Calculated properties

compound  symmetry  case  method  remark  result  expt.
CdIn2Se4  #111  -  HSE06+D3  -  calculated minimum direct band gap 1.90 eV; crystal density 5.65 g/cm3; energy above the convex hull of competing phases -26 meV per atom  smallest direct gap 1.72 eV (pseudocubic, 300 K, optical), density 5.54 g/cm³ (direct experimental density, not x-ray)
Mg3TeO6  #148  -  DFT-HSE06  -  static dielectric constant 8.8  -
TaVW2  #123  -  DFT-PBEsol  -  density of states within about 0.2 eV of the Fermi energy 0.748 states/eV per atom; mean Fermi velocity ⟨vF⟩ 5.932 10⁵ m/s; Hill-averaged shear modulus GH 83.08 GPa; Young's modulus (Voigt–Reuss–Hill average) 225.3 GPa; elastic stiffness coefficient c11 365.9 GPa; elastic stiffness coefficient c12 221.6 GPa  -
TaNbC  P3m1  -  TPSS  -  density of states within about 0.2 eV of the Fermi energy 0.281 states/eV per atom; mean Fermi velocity ⟨vF⟩ 3.565 10⁵ m/s  -
ScMnBi2  #58  -  r2SCAN with spin-orbit coupling in second variation  -  magnetocrystalline anisotropy constant K (r2SCAN) 0.52 MJ/m³; E_MCA per magnetic atom from r2SCAN 0.346 meV; r2SCAN orbital moment on the atom with the largest magnetic moment 0.076 Bohr magnetons  -
cristobalite-type BPO4  -  -  MACE-MPA-0+D3(BJ) (machine-learned potential)  -  volume 10.6 Å^3/atom  volume 10.38 Å³/atom (diffraction)
orthorhombic NiSi  #62  -  DFT-PBEsol  -  lowest q = 0 optical phonon frequency ν_opt (minus sign if imaginary) 158.7 cm⁻¹  -
Na2O  #225  uniaxially strained by -1% along [001]  LAK  -  conduction-band effective mass 0.37 mₑ  -
double perovskite Ba2InTaO6  -  -  DFT-PBEsol  -  lowest q = 0 optical phonon frequency ν_opt (minus sign if imaginary) -41.11 cm⁻¹  -
CaLa3V4O12  #111  double counting: following, kelvin: 600  PBEsol+DMFT at 600 K  -  magnetic-ion character at the poorer band edge in DMFT, set to 0 if gapless or if a wide band determines the gap 0.0 %  -
ZrICl  R3m  -  HSE06+D3  -  volume 24.3 Å^3/atom  -
AgCrS2  #160  (11-20) facet, 5.2 Å thick  DFT-PBEsol  -  surface energy 0.77 J/m²  -
Ga2BP3  P3m1  -  DFT-PBE  -  directionally averaged hole effective mass (harmonic mean) 0.232 mₑ  -
GaB2N2P  #119  -  DFT-r2SCAN  -  formation enthalpy -0.40 eV atom⁻¹  -
RhCuTi2  #123  constrained to the RhCuAl2 lattice  DFT-PBEsol  -  ρλ along the c-axis 8.014 10⁻¹⁶ Ω m²  -
Sb2Se2ICl  #31  -  r2SCAN+rVV10  -  crystal density 5.24 g/cm3; energy above the convex hull of competing phases 10 meV per atom; cohesive energy of the solid 2.80 eV atom⁻¹  -
Ag2Sn  #166  -  revPBE  doubtful  mean Fermi velocity ⟨vF⟩ 11.28 10⁵ m/s  -
TaCo  #221  -  DFT-r2SCAN  -  formation enthalpy -0.21 eV atom⁻¹  -
Zr3Ti2PtSn3  #193  -  DFT-r2SCAN  -  net spin moment 0.23 μ_B/atom  -
Li3Sb  #225  uniaxially strained by -1% along [111]  vdW-DF-cx  -  calculated energy gap 0.73 eV  unstrained Li3Sb (β, Fm-3m): band gap 1.25 eV
Zn3F7  #65  -  r2SCAN+rVV10  -  energy width ΔE of the transparent range above the lowest plasmon resonance 7.15 eV; photon-energy span of the hyperbolic band 0.82 eV; chroma in the L*a*b* color space 27; L* value 52; redness (a*) -9; color coordinate b* 25  -
ZrGeC2  #156  -  DFT-PBEsol  -  formation enthalpy 0.24 eV atom⁻¹  -
EuPdGaSn  #36  -  DFT-r2SCAN  -  largest atom-resolved magnetic moment 6.80 Bohr magnetons; saturation magnetisation μ_0M_s 0.92 T; absolute value of the spin polarization at EF 40 %; energy of the lowest non-ferromagnetic order relative to the ferromagnetic state 3 meV per magnetic atom  -
ThBi2  #129  -  DFT-r2SCAN  -  crystal density 11.15 g/cm3; energy above the convex hull of competing phases -42 meV per atom; cohesive energy of the solid 4.16 eV atom⁻¹; total DOS at the Fermi energy 0.39 per eV per atom  -
NaDyPb2  #123  -  PBEsol, quasi-harmonic to first order  -  PBEsol coefficient of linear thermal expansion (CLTE) at 300 K, averaged over the three axes 23.7 ppm/K; mode-averaged Grüneisen parameter at 300 K calculated with the PBEsol functional 1.67  -
Sc3In2Ga3  P-6m2  -  DFT (LDA)  -  formation enthalpy -0.38 eV atom⁻¹  -
BeCoO2  #92  -  r2SCAN+U  -  net spin moment 0.00 μ_B/atom  -
RbBiF6  #148  -  r2SCAN+rVV10  -  crystal density 5.34 g/cm3; energy above the convex hull of competing phases -82 meV per atom; cohesive energy of the solid 3.53 eV atom⁻¹  -
NiAl2  #63  -  DFT-PBE  -  density of states within about 0.2 eV of the Fermi energy 0.454 states/eV per atom  -
BaHgSe2  #57  -  r2SCAN+rVV10  -  net spin moment 0.00 μ_B/atom  -
BaAg2Zn  #166  -  PBEsol with the coupling to phonons  -  Sommerfeld coefficient 6.89 mJ/(mol K²)  -
Hf2Si2PI  #99  neutral Hf-site vacancy (next to 4 I and 4 Si), relative to the pure elements, supercell of 24 atoms  PET-OMat-S (machine-learned potential)  -  E_form 1.60 eV  -